r2SCAN+rVV10 predicts that I4/mcm Mo2B(101) on Pnma YFeO3(001) (remark: this method failed a lab check: work of separation) has an interface separation energy of 2.73 J m-2.
r2SCAN gives VMn2Ni9 [P4/mmm, #123] a largest spin magnetic moment in an atom-centered sphere of 3.64 μ_B.
GW (G0W0 from HSE06) predicts that PbZrSi2O7 [C2, #5] has a calculated direct gap E_g,dir of 5.880 eV.
r2SCAN+U predicts that Al4Cr2O9 [P-3c1, #165] (for T = 600 K) has a lattice thermal conductivity along the a axis within a single 100 nm grain of 8.7 W/m·K, a b-axis lattice thermal conductivity of a single 100 nm grain of 8.7 W/m·K and a κ_L ∥ c (within one 100 nm grain) of 7.9 W/m·K.
r2SCAN+D3(BJ) gives CuC3NH4I [P-1, #2] a V/N of 12 Å3/atom. In the lab, CuC3NH4I (P-1) shows a volume of 13.11 Å³/atom (293 K, diffraction).
r2SCAN gives YIr3Si7 [R-3c, #167] a DOS at E_F of 0.012 per eV per atom.
r2SCAN+rVV10 gives Pb2SbBr [R-3m, #166] an absorption cross section per unit volume of a small sphere in water from 400 to 700 nm of 7.4 μm²/μm³ and an absorption cross section per unit volume of a small sphere in water from 700 to 1350 nm of 1.6 μm²/μm³.
r2SCAN predicts that La5Ta2O12 [C2/m, #12] has a K_0 of 142 GPa.
HSE06 gives the hexagonal perovskite Ba5Ta4O15 (01-11) surface (outermost layer BaO, subsurface Ba, from the bulk band edges) a surface electron affinity (EA) of 0.4 eV.
r2SCAN predicts that HoHSe [P-6m2, #187] (remark: signs depend on the cell's orientation) has a r22^el of 0.67 pm/V.
r2SCAN+rVV10 predicts that C13H15N2O5PS [P-1] has an effective electron mass at 7° to the a direction of 6.6 mₑ and an effective electron mass at 11° to the b* axis of 19 mₑ.
r2SCAN gives VMnFeCo [F-43m] a DOS at E_F of 0.30 per eV per atom.
Boltzmann equation in r2SCAN predicts that Nb3N2 [R-3c] (remark: without scattering by electrons; metallic, and in good metals electrons carry most of the heat; the lattice part leaves out scattering by electrons, so may be too high) has a Wiedemann–Franz estimate of the electron thermal conductivity in r2SCAN at 300 K of 16.00 W/m·K, a max/min LTC anisotropy at 300 K (DFT-r2SCAN + BTE) of 1.01, a r2SCAN BTE phonon thermal conductivity κ_ph in the direction of poorest heat conduction at 300 K of 57.36 W/m·K and a BTE-calculated mean phonon thermal conductivity κ_ph at 300 K using the r²SCAN functional of 57.69 W/m·K.
r2SCAN shifted to the HSE06 gap gives BaAgHgF6 [P1, #1] a direct optical absorption onset E_onset at 1 μm⁻¹ of 3.55 eV, a calculated onset–gap separation (E_onset − E_gap) of 0.52 eV, a direct optical absorption onset E_onset at 10 μm⁻¹ of 5.31 eV, an absorption coefficient at 589 nm from direct transitions of 0.00 per μm and an ideal PCE at 0.5 μm absorber thickness (direct transitions only) of 0.6 %.
MACE-MPA-0+D3(BJ) (machine-learned potential) gives In5As2PSO2 [Pmm2, #25] a V/N of 26 Å3/atom.
r2SCAN+U and HSE06 predicts that Na2Co(HPO3)2 [P2_12_12_1, #19] has a stiffness matrix element C11 of 141 GPa, a stiffness matrix element C12 of 40.3 GPa, a stiffness matrix element C13 of 32.9 GPa, a stiffness matrix element C22 of 101 GPa, a stiffness matrix element C23 of 33.5 GPa and a stiffness matrix element C33 of 75.6 GPa.
r2SCAN predicts that Y3PdSn2 [Pnma, #62] has a formation energy relative to the convex hull of 0.0 meV per atom, an E_coh per atom of 4.75 eV/atom, a mass per unit volume of 6.40 g/cc and a DFT+SOC formation energy of -0.920 eV/atom.
r2SCAN gives V3N [P6_322, #182] a mass per unit volume of 6.098 g/cc, an average nearest-neighbor distance of 1.958 Å, a lattice parameter a of 4.802 Å, a c-axis length of 4.550 Å and an average V-site bond length (2 nearest neighbors) of 1.958 Å. As measured, V3N (phase not stated) has a density of 5.987 g/cm³ (X-ray density).
r2SCAN gives ScHfCuAl3 [P-3m1, #164] a K_0 of 114 GPa.
r2SCAN gives ScMn3B2 [P6/mmm, #191] a DOS at E_F of 0.47 per eV per atom.
r2SCAN+SOC predicts that AgV3O8 [P2_1/m, #11] (remark: The undoped crystal's own electrons and holes change the coefficient by 10 μV/K or more up to 10¹⁸ per cm³ at 600 K and up to 10²⁰ at 900 K, and the second set's often at heavier doping and lower temperature too. Those values, of which some even have their sign reversed, hang on the gap, and on giving electrons and holes the same relaxation time. r2SCAN usually makes a gap too narrow. HSE06 gives these bands a gap of 2.04 eV; The holes are so heavy that they may hop rather than move in bands, which the calculation assumes) has a thermopower of the undoped material at 600 K assuming DOS-proportional scattering of -794 μV K⁻¹ and a thermopower of the undoped material at 900 K assuming DOS-proportional scattering of -583 μV K⁻¹.
r2SCAN+rVV10 gives Ca2TeBr2 [P-3m1, #164] a V/N of 32 Å3/atom.
r2SCAN predicts that EuRuRhGe2 [I-4m2, #119] has a V/N of 18 Å3/atom.
r2SCAN gives LaTiS3 [Pnma, #62] a formation energy relative to the convex hull of 15 meV per atom, an E_coh per atom of 5.56 eV/atom and a mass per unit volume of 4.62 g/cc.
HSE06 predicts that NdCuOTe [P4/nmm, #129] has a formation energy from the elements of -2.0 eV/atom.
r2SCAN predicts that Ta2V4Zn3N3 [C2/c, #15] has a calculated SOC-corrected band gap of 0.00 eV.
r2SCAN+U+rVV10 gives PbMn3I8 [R-3m] a formation energy from the elements of -0.8 eV/atom.
r2SCAN predicts that VRuPt2 [P4/mmm, #123] has a V-3d N(E_F) per eV per V atom of 0.76, a Ru-4d N(E_F) per eV per Ru atom of 0.95 and a Pt-5d N(E_F) per eV per Pt atom of 0.46.
r2SCAN gives WCo6Al5 [Cmmm] a number of electrons in occupied 5d states per W atom of 5.0, an occupied W 5d band center relative to the Fermi level of -3.67 eV, a number of electrons in occupied 3d states per Co atom of 8.0, an occupied Co 3d band center relative to the Fermi level of -2.17 eV, a number of electrons in occupied 3p states per Al atom of 2.4 and an occupied Al 3p band center relative to the Fermi level of -4.22 eV.
r2SCAN predicts that ZrRhSi [Pnma, #62] has an electron-phonon coupling parameter λ_ep of 0.58, a Σλ_ν/λ for the three lowest phonon branches (ν = 1–3) of 20 %, a T_c of 2.7 K, a superconducting Tc from anisotropic theory of 2.9 K, a superconducting transition temperature from the McMillan formula of 3.0 K and a T_c^AD of 3.1 K. In experiments on it, the superconducting temperature is 10.5 K (Co2P type).
r2SCAN predicts that RbKHgF6 [P3m1, #156] has a formation energy from the elements of -2.0 eV/atom.
optPBE-vdW gives Sc8Pt4Cu2ZnCd [P2/m, #10] (-2.4% (001) biaxial strain) a calculated VBM–CBM gap of 0.0 eV.